Within r2SCAN+U, SrMgV(PO4)2 (P-1) is found to have an average volume per atom of 12.1 Å³ per atom.
As measured, NiBaS2 (P4/nmm) has a volume of 21.82 Å³/atom (diffraction). Within r2SCAN, NiBaS2 (Cmcm) is found to have an average volume per atom of 24.0 Å³ per atom.
Ti2V3Mn (R-3m) was studied in r2SCAN, where its average volume per atom equals 14.1 Å³ per atom.
Zn2PbTe4 (I-42m) was studied in PBEsol, where its average volume per atom equals 30.9 Å³ per atom.
Measurements on unstrained BaSe3 (P-421m) find a volume of 28.15 Å³/atom (diffraction). barium triselenide (BaSe3) (P-42_1m) (+2.4% [100] uniaxial strain) was studied in r2SCAN, where its average volume per atom equals 29.2 Å³ per atom.
Within r2SCAN, MgTi2S4 (C2) is found to have an average volume per atom of 18.3 Å³ per atom.
Within r2SCAN, IrCr4V5 (P4/mmm) is found to have an average volume per atom of 12.8 Å³ per atom.
Within r2SCAN, Cu2SnO3 (Imm2) is found to have an average volume per atom of 13.0 Å³ per atom.
Within PBEsol, TiZrBa2O6 (Fm-3m) (-1.5% [111] uniaxial strain) is found to have an average volume per atom of 13.4 Å³ per atom.
ZrMoS3Te (P3m1) was studied in HSE06+D3(BJ), where its average volume per atom equals 19.6 Å³ per atom.
When AgGaO2 (Pna21) is measured, the volume is 13.59 Å³/atom (293 K, diffraction). Within r2SCAN, 2H-silver gallium oxide is found to have an average volume per atom of 12.0 Å³ per atom.
Within r2SCAN+rVV10, TiK4S4 (P4_2/nmc) is found to have an average volume per atom of 29.1 Å³ per atom.